Simulation summary

When Co2C in Pbcn is calculated with r2SCAN+rVV10, the average volume per atom is 8.8 Å^3/atom. Measurements on Co2C (Pnnm) find a volume of 9.38 Å³/atom (diffraction).
When PbGa2PtSr in I4mm (P = 10 GPa) is calculated with DFT-HSE06, the average DOS within approximately ±0.2 eV of the Fermi level is 0.285 states/eV per atom.
We ran r2SCAN+rVV10 on P-3m1 HfS2(0001) on I-42d CuInTe2(001) and found that its work of separation is 0.144 J m⁻², its shortest interfacial contact distance is 3.47 Å and its dipole potential step across the interface is 0.139 eV.
We ran r2SCAN+rVV10 on Al2KBr7 in P21/c and found that its mean Bader charge on potassium atoms is 0.87 e, its mean Bader charge on aluminum atoms is 2.36 e and its mean Bader charge on bromine atoms is -0.80 e.